DFT-r2SCAN run on PtAs2 (platinum diarsenide) [Pa-3, No. 205] finished: ΔE_hull = 0.0 meV atom⁻¹, cohesive energy Ec = 4.40 eV atom⁻¹, mass per unit volume = 10.56 g/cc, ΔHf (incl. SOC) = -0.587 eV atom⁻¹; vs experiment: density = 10.5 g/cm³ (sperrylite, mineral specific gravity), formation enthalpy = -176 kJ/mol, or -0.607 eV per atom (at 298 K, from decomposition pressures by torsion effusion)
r2SCAN+rVV10 run on K3NaAu2As2 [Pm] finished: ΔE_hull = 18 meV atom⁻¹, cohesive energy Ec = 2.78 eV atom⁻¹, mass per unit volume = 5.22 g/cc, ΔHf (incl. SOC) = -0.569 eV atom⁻¹
r2SCAN+U run on Ba2CeTaO6 [C2/m, No. 12] finished: ΔE_hull = 0.0 meV atom⁻¹, mass per unit volume = 7.19 g/cc
DFT-r2SCAN run on Ti2Mn2CoIrSi2 [P-4m2, No. 115] finished: ΔE_hull = 94 meV atom⁻¹, cohesive energy Ec = 5.25 eV atom⁻¹, mass per unit volume = 8.80 g/cc, ΔHf (incl. SOC) = -0.624 eV atom⁻¹
DFT-r2SCAN run on Pb3P4O13 [P-1, No. 2] finished: ΔE_hull = 0.0 meV atom⁻¹, cohesive energy Ec = 5.11 eV atom⁻¹, mass per unit volume = 5.70 g/cc, ΔHf (incl. SOC) = -2.107 eV atom⁻¹
DFT-r2SCAN run on CaZn2TcN4 [Pmn21, No. 31] finished: ΔE_hull = 0.0 meV atom⁻¹, cohesive energy Ec = 4.23 eV atom⁻¹, mass per unit volume = 5.08 g/cc
r2SCAN+rVV10 run on C10H10Cl2N2Si [P-1, No. 2] finished: ΔE_hull = 249 meV atom⁻¹, cohesive energy Ec = 4.87 eV atom⁻¹, mass per unit volume = 1.60 g/cc
DFT-r2SCAN run on potassium calcium fluoride fluoroperovskite [Pm-3m, No. 221] finished: ΔE_hull = 30 meV atom⁻¹, cohesive energy Ec = 4.80 eV atom⁻¹, mass per unit volume = 2.62 g/cc; vs experiment: KCaF3 (Pnma): density = 2.67 g/cm³ (single crystal, laser host, lightly Yb-doped)
DFT-r2SCAN run on Ca3(AsO4)2 (calcium arsenate) [R-3m, No. 166] finished: ΔE_hull = 24 meV atom⁻¹, cohesive energy Ec = 5.14 eV atom⁻¹, mass per unit volume = 4.05 g/cc; vs experiment: Ca3(AsO4)2 (R3c): density = 3.6 g/cm³ (298 K)
r2SCAN+rVV10 run on Y2OTe2 [Ibam, No. 72] finished: ΔE_hull = 102 meV atom⁻¹, cohesive energy Ec = 5.70 eV atom⁻¹, mass per unit volume = 6.01 g/cc, ΔHf (incl. SOC) = -2.386 eV atom⁻¹
r2SCAN+U run on LiSrLa3MnO8 [Amm2, No. 38] finished: ΔE_hull = 5 meV atom⁻¹, mass per unit volume = 6.30 g/cc
r2SCAN+rVV10 run on Ru(NH3)2(NO)Cl3 [P21/c, No. 14] finished: ΔE_hull = 63 meV atom⁻¹, cohesive energy Ec = 3.64 eV atom⁻¹, mass per unit volume = 2.55 g/cc
DFT-r2SCAN run on Na2Sc(CO3)(PO4) [P21/m, No. 11] finished: ΔE_hull = 20 meV atom⁻¹, cohesive energy Ec = 5.61 eV atom⁻¹, mass per unit volume = 2.60 g/cc
r2SCAN+U run on Ni13Al4Sb2Si2O28 [C2/m, No. 12] finished: ΔE_hull = 40 meV atom⁻¹, mass per unit volume = 5.21 g/cc, ΔHf (incl. SOC) = -1.941 eV atom⁻¹
DFT-r2SCAN run on Sr2BiScO6 [P21/c] finished: ΔE_hull = 0.0 meV atom⁻¹, cohesive energy Ec = 5.37 eV atom⁻¹, mass per unit volume = 6.31 g/cc, ΔHf (incl. SOC) = -2.630 eV atom⁻¹
r2SCAN+rVV10 run on Ag3Cl4F [Cc, No. 9] finished: ΔE_hull = 43 meV atom⁻¹, cohesive energy Ec = 2.67 eV atom⁻¹, mass per unit volume = 4.63 g/cc
DFT-r2SCAN run on Na4LiPu3O12 [Im-3m, No. 229] finished: ΔE_hull = 106 meV atom⁻¹, cohesive energy Ec = 4.84 eV atom⁻¹, mass per unit volume = 5.89 g/cc, ΔHf (incl. SOC) = -2.434 eV atom⁻¹
r2SCAN+U run on Ca2MgPuO6 [P21/c, No. 14] finished: ΔE_hull = 33 meV atom⁻¹, mass per unit volume = 5.85 g/cc
r2SCAN+rVV10 run on SnS2 [R-3m] finished: ΔE_hull = 0.0 meV atom⁻¹, cohesive energy Ec = 3.73 eV atom⁻¹, mass per unit volume = 4.37 g/cc, ΔHf (incl. SOC) = -0.515 eV atom⁻¹; vs experiment: SnS2 (P-3m1): cohesive energy = 3.49 eV per atom (heats of formation), formation enthalpy = -36.7 kcal/mol, or -0.53 eV/atom (298 K); SnS2 (berndtite, P-3m1): density = 4.5 g/cm³ (synthetic)
DFT-r2SCAN run on Nd(SeO3)Cl [Pnma] (remark: 4f levels left out) finished: ΔE_hull = 0.0 meV atom⁻¹, mass per unit volume = 5.00 g/cc
DFT-r2SCAN run on PbAlOsO6 [P312, No. 149] finished: ΔE_hull = 33 meV atom⁻¹, cohesive energy Ec = 5.22 eV atom⁻¹, mass per unit volume = 7.52 g/cc, ΔHf (incl. SOC) = -1.675 eV atom⁻¹
r2SCAN+rVV10 run on Cs3ScCl6 [C2/c, No. 15] finished: ΔE_hull = 5 meV atom⁻¹, cohesive energy Ec = 3.94 eV atom⁻¹, mass per unit volume = 3.33 g/cc
DFT-r2SCAN run on SrBiO2I [Cmcm, No. 63] finished: ΔE_hull = 0.0 meV atom⁻¹, cohesive energy Ec = 4.22 eV atom⁻¹, mass per unit volume = 6.49 g/cc, ΔHf (incl. SOC) = -1.931 eV atom⁻¹
DFT-r2SCAN run on Tl2PtNp3O12 [R-3m, No. 166] finished: ΔE_hull = 80 meV atom⁻¹, cohesive energy Ec = 5.40 eV atom⁻¹, mass per unit volume = 7.98 g/cc, ΔHf (incl. SOC) = -2.263 eV atom⁻¹